Formula, Symmetry, System, Theory, Remark, Result, expt.
antimony oxychloride, "Pnma, No. 62", -, r2SCAN+D4, -, formation energy -1.29 eV/atom, "SbOCl (monoclinic, P21/c): formation enthalpy -380 kJ/mol (298 K)"
KNaTm₂Pb₄, "P4/mmm, No. 123", -, DFT-r2SCAN, 4f moments left out, magnetic moment 0.04 μB/atom, -
Bi₃SCl₇, "P3m1, No. 156", -, r2SCAN+rVV10, -, formation energy -1.08 eV/atom, -
CaZn₂P₂, "P3̄m1, No. 164", -, HSE06@PBE, -, calculated smallest direct gap 1.905 eV, -
InPd, "P6̄m2, No. 187", on the lattice of LiPd, DFT-r2SCAN, -, lowest optical phonon at the zone centre (negative if imaginary) 152.8 cm⁻¹; resistivity from phonons at 300 K (in the basal plane) 3.913 μΩ cm; resistivity from phonons at 300 K (along c) 1.745 μΩ cm; electron-phonon coupling constant λ 0.143; electrons' mean free path at 300 K 40.94 nm, -
(H₃O)UO₂(PO₄), "P2₁, No. 4", -, r2SCAN+rVV10, -, formation energy -2.20 eV/atom, -
Al₂PSb, "R3m, No. 160", on the lattice of Al2PAs, DFT-PBEsol, -, density of states within about 0.2 eV of the Fermi level 0.090 states/eV per atom, -
Li₄Ga₂Si₂O₉, "P1, No. 1", -, DFT-r2SCAN, -, volume 10.8 Å³/atom, -
RbBe₂CN₃, "C2/c, No. 15", -, r2SCAN+rVV10, -, calculated band gap 1.69 eV, -
SrZn2, Imma, "wavelength: 633, thickness: 10", DFT-PBEsol, -, least plasma energy over polarisations 3.52 eV; reflectance at 633 nm 68 %; plasmonic quality −ε1/ε2 at 633 nm 0.62; lightness L* 85; redness a* 0.00; yellowness b* 4, -
TaW₂Ti, "Pmmm, No. 47", -, PET-OMAD-S (machine-learned potential), -, shear modulus (Hill average) 47.75 GPa; Young's modulus (Hill average) 133.0 GPa; Poisson's ratio (Hill average) 0.393; longitudinal speed of sound in a polycrystal 4.190 km/s; transverse speed of sound in a polycrystal 1.760 km/s; elastic Debye temperature 234.8 K, -
BeSnF₄, "P2₁/m, No. 11", -, rev-vdW-DF2, -, formation energy -2.87 eV/atom, -
Ti₄Fe₃Re, "Im3̄m, No. 229", -, DFT-PBEsol, -, density of states within about 0.4 eV of the Fermi level 0.572 states/eV per atom; shear modulus (Hill average) 105.0 GPa; Young's modulus (Hill average) 271.2 GPa; highest zone-centre vibration of the computed cell 333.9 cm⁻¹; energy of mixing from TiRe and TiFe in the Pm-3m structure 27.84 meV/atom; Poisson's ratio (Hill average) 0.291, -
HfZr₂N₃, "I4/mmm, No. 139", -0.8% uniaxial strain along [001], DFT-PBEsol, -, mean transverse strain 0.133 %, -
PaON, "P4/nmm, No. 129", -, DFT-HSE06, -, calculated least direct gap 3.10 eV, -
CoNiAs2, Pnnm, no spin, DFT-r2SCAN, -, formation energy -0.23 eV/atom, -
AlBNAs, "R3m, No. 160", -, DFT-PBEsol, without LO-TO splitting, highest zone-center phonon 864 cm-1, -
NaBaBO3, C2/m, -, PBE0, -, formation energy -2.62 eV/atom, -
Ga₂PN, "P4̄m2, No. 115", -, PET-OMAD-S (machine-learned potential), without LO-TO splitting, highest zone-center phonon 513 cm-1, -
Hf11Ge5O32, P-4, -, DFT-r2SCAN, -, volume 10.7 Å³/atom, -
Ti3Nb3Ni4Si6, Cm, no spin, DFT-r2SCAN, -, density 6.25 g/cm³; cohesive energy 5.78 eV/atom; states at Fermi level 0.468 per eV per atom, -
LiAlSi₂N₄, "Pc, No. 7", -, DFT-PBE, -, magnetic moment 0.00 μB/atom, -
Cs₂LiRhF₆, "P3̄m1, No. 164", -, r2SCAN+rVV10, -, calculated least direct gap 2.88 eV, -
β-cobalt aluminide, -, -, DFT-PBEsol, -, transverse speed of sound in a polycrystal 4.330 km/s; elastic Debye temperature 638.5 K, "Debye temperature 630 K (calorimetric, adiabatic low-temperature calorimetry)"